Simulation summary

Q: What does r2SCAN give for CsNb₃Se₆ [P6₃22, hexagonal]?
A: The calculated E_gap is 0.00 eV.

Task: estimate the PBE result for the (010) surface of C54 TiGe2 [Fddd] (10.7 Å film).
Answer: DOS within ~0.2 eV of E_F 0.535 states/eV per atom

Task: estimate the r2SCAN+U result for NaGeVSiO6 [C2].
Answer: formation energy per atom -2.50 eV per atom

Task: estimate the WC result for Ca₂ZnN₂ [I4/mmm, tetragonal].
Answer: calculated direct band gap 1.046 eV
Experiment gives it a smallest direct gap of 1.9 eV (crystalline Ca2ZnN2, powder).

Q: What does r2SCAN give for lithium fluoride (LiF)?
A: The atomic volume is 8.1 Å³/atom.
Measurements on it find a volume of 8.17 Å³/atom (diffraction).

Q: What does r2SCAN+rVV10 give for potassium auride (KAu) [P6₃/mmc, hexagonal]?
A: The volumetric mass density is 6.01 g/cm3, the E_hull (compound itself excluded from the hull) is 12 meV atom⁻¹, the cohesive energy per atom is 2.63 eV per atom and the DOS at E_F is 0.39 per eV per atom.

Task: estimate the r2SCAN result for D019 MoRh3 [P63/mmc].
Answer: magnetization M 0.00 μB per atom

Q: What does PBEsol give for Ti₂TaMo₄ [R-3m, rhombohedral]?
A: The magnetization M is 0.00 μB per atom.

Task: estimate the r2SCAN result for praseodymium orthoborate (PrBO₃) [Pnma, orthorhombic].
Answer: volumetric mass density 5.51 g/cm3 and E_hull (compound itself excluded from the hull) -94 meV atom⁻¹

Task: estimate the PBEsol result for RbAlSiS₄ [I222, orthorhombic].
Answer: formation energy per atom -1.09 eV per atom

Task: estimate the PBEsol result for Sr₂ZnN₂ [I4/mmm, tetragonal] (10 GPa).
Answer: volume change -10.37 %

Task: estimate the r2SCAN+rVV10 result for CsThCl₃F₂ [Pnma, orthorhombic].
Answer: volumetric mass density 4.56 g/cm3, E_hull (compound itself excluded from the hull) 129 meV atom⁻¹ and cohesive energy per atom 4.94 eV per atom

Q: What does r2SCAN give for Cu₂PdF₆ [P2₁/c, monoclinic]?
A: The largest atom-resolved magnetic moment is 1.33 Bohr magnetons, the magnetization is 0.00 T and the lowest energy among non-FM spin configurations, referenced to FM is -38 meV per magnetic atom.

Task: estimate the HSE06 with spin-orbit coupling result for ZnAl2SiP4 [Pc].
Answer: offset of the lowest direct bandgap above the fundamental bandgap (HSE06 hybrid functional with spin–orbit interaction) 0.12 eV and E_g(HSE06) − E_g(HSE06+SOC) 0.01 eV

Q: What does PBEsol give for InGa₂Sb₂As [P3m1, trigonal] (6 GPa) (remark: doubtful: the gap is so narrow that the bands may be inverted)?
A: The m_h* (harmonic average over directions) is 0.061 m_e.

Q: What does r2SCAN give for LiTlO₂ [P4₁2₁2, tetragonal]?
A: The volumetric mass density is 7.08 g/cm3, the E_hull (compound itself excluded from the hull) is 41 meV atom⁻¹ and the cohesive energy per atom is 3.57 eV per atom.

Task: estimate the PBE result for Ge substituting for As (site 1 of 2) in CdHfAs2O8 [I-4m2] (1 in 6).
Answer: total spin magnetic moment of the cell 1 Bohr magnetons and largest atomic spin magnetic moment 0.134 Bohr magnetons

Q: What does PBEsol give for beta-elemental tin [I4₁/amd, tetragonal] ((001) in-plane biaxial strain of +2.4%)?
A: The lattice parameter a is 5.957 angstrom, the cell parameter along the c axis is 3.105 angstrom, the volumetric mass density is 7.154 g/cm3, the average nearest-neighbor distance ⟨d_NN⟩ is 3.078 angstrom, the shortest center-to-vertex distance in the Sn coordination polyhedron is 3.078 angstrom and the distance from Sn to its farthest first-shell neighbor is 3.105 angstrom.
Experiment gives unstrained Sn (beta (white tin), I41/amd) a = 5.832, c = 3.182 Å (298 K, average of several determinations). Experiment gives unstrained Sn (β (white), I41/amd) a density of 7.31 g/cm³ (293 K).

Q: What does PBEsol give for 3R-copper(I) gallium oxide ((0001) in-plane biaxial strain of +2.4%)?
A: The lowest zone-center optical phonon frequency (negative if imaginary) is 129.9 cm^-1, the orientation-averaged phonon thermal conductivity at 300 K is 20.57 W/m-K and the lattice thermal conductivity perpendicular to the c axis at 300 K is 14.71 W/m-K.

Q: What does r2SCAN give for SnNbS₂ [P-6m2, hexagonal]?
A: The transparency bandwidth above the lowest plasmon energy is 0.00 eV, the photon-energy span of the hyperbolic band is 0.30 eV, the C*_ab is 7, the L* is 70, the redness (a*) is 6 and the color coordinate b* is -4.

Task: estimate the r2SCAN+rVV10 result for KZn₄As₃ [R3m, rhombohedral].
Answer: volumetric mass density 5.03 g/cm3 and cohesive energy per atom 2.45 eV per atom

Task: estimate the r2SCAN+rVV10 result for UNiSb₂ [P4/nmm, tetragonal].
Answer: atomic volume 21.9 Å³/atom

Q: What does r2SCAN+rVV10 give for strontium metavanadate (SrV₂O₆) [Pnma, orthorhombic]?
A: The magnetization M is 0.00 μB per atom.

Q: What does HSE06@PBE give for rock-salt CaS [Fm-3m] (at 1 GPa)?
A: The calculated E_gap is 3.46 eV.
Experiment gives CaS (Fm-3m) at ambient pressure a band gap of 4.41 eV.

Q: What does PBEsol give for Si: silicon with 2 B and 1 N added, and 2 Si removed, in charge state −1, structure dc3f91?
A: The energy difference ΔE with respect to the starting configuration is 0.05 eV.

Q: What does r2SCAN+rVV10 give for Na₅Li₂P₅O₁₆ [C2/c, monoclinic] (remark: without LO-TO splitting)?
A: The highest Γ-point phonon frequency is 1308 cm^-1.

Task: estimate the PET-OMat-S (machine-learned potential) result for NiAgIn₂ [Fm-3m, cubic].
Answer: isotropic shear modulus μ (Hill approximation) 15.55 GPa, isotropic Young's modulus in the Voigt–Reuss–Hill (VRH) scheme 43.81 GPa, c11 103.9 GPa, c12 63.41 GPa, c13 73.35 GPa and c33 93.90 GPa

Q: What does r2SCAN+rVV10 give for lead niobate (PbNb₂O₆) [P-3, trigonal]?
A: The orientation-averaged dn/dp is 10.55 10⁻³ per GPa, the max. stress optical coefficient (SOC) is 13.81 per TPa, the maximum acousto-optic figure of merit M_2 for longitudinal waves is 14.22 10⁻¹⁵ s³/kg and the maximum n⁷p²/(ρv) for Brillouin scattering is 531 10⁻⁹ m² s/kg.

Q: What does r2SCAN give for Ac3O4Br [Cm]?
A: The formation energy per atom is -3.41 eV per atom.

Q: What does r2SCAN give for TmMg₄Tl₅ [P4/m, tetragonal]?
A: The atomic volume is 24.1 Å³/atom.

Q: What does r2SCAN give for Lu3Pd3GeAs2 [P3m1] (no spin)?
A: The atomic volume is 20.5 Å³/atom.

Q: What does HSE06 give for PbCu₂O₂ [C2/c, monoclinic]?
A: The calculated direct gap E_g^dir is 1.70 eV.
When it is measured, the band gap is 1.7 eV (powder, optical measurement).